Computed values

## Sr2Pd3PtBi4 [P-4m2, no. 115]
HSE06 results
computed VBM–CBM gap: 0.00 eV

## Li10Zn3Ge4O16 [P1, no. 1]
HSE06 results
computed VBM–CBM gap: 5.21 eV

## Ga7N5P2 [R3m, no. 160]
r2SCAN results
computed VBM–CBM gap: 0.00 eV

## SrCa2PbCl8 [P2/m, no. 10]
HSE06 results
computed VBM–CBM gap: 5.38 eV

## AgCl [P4_2/mnm, no. 136]
LDA results
computed VBM–CBM gap: 0.82 eV
observed: AgCl (Fm-3m): band gap 3.25 eV

## SrTcO3 [Imma, no. 74]
HSE06 results
computed VBM–CBM gap: 2.63 eV

## PtAuNiGa [P4/nmm, no. 129], 1 + 1 superlattice
HSE03 results
computed VBM–CBM gap: 0.00 eV

## triclinic NbS3, +1.6% biaxial strain in the (001) plane
rev-vdW-DF2 results
computed VBM–CBM gap: 0.24 eV
observed: unstrained NbS3 (P-1): band gap 1.0 eV (photoconduction edge)

## Rh3InSnS2 [R-3m, no. 166]
HSE06 results
computed VBM–CBM gap: 0.00 eV

## HgSb2 [P-3m1, no. 164]
HSEsol results
computed VBM–CBM gap: 0.00 eV

## TaTiMo10 [P-1, no. 2]
HSE06 results
computed VBM–CBM gap: 0.00 eV

## Ba2LaTaO6 [C2/m, no. 12]
HSE06 results
computed VBM–CBM gap: 5.12 eV

## BaAuUTe3 [Cmcm, no. 63]
HSE06 results
computed VBM–CBM gap: 0.48 eV

## Ti4SnSiC2 [P-6m2, no. 187], +0.5% uniaxial strain along [11-20]
v2-sregTM results
computed VBM–CBM gap: 0.00 eV

## Cu2SiGeO6 [Pmm2, no. 25]
r²SCAN+D3(BJ) results
computed VBM–CBM gap: 0.00 eV

## SrGaNpO6 [P-31c, no. 163]
HSE06 results
computed VBM–CBM gap: 2.97 eV